| Element | First ionization potential (eV) |
|---|---|
| Ho | 6.02 |
| Er | 6.11 |
| Tm | 6.18 |
| Yb | 6.25 |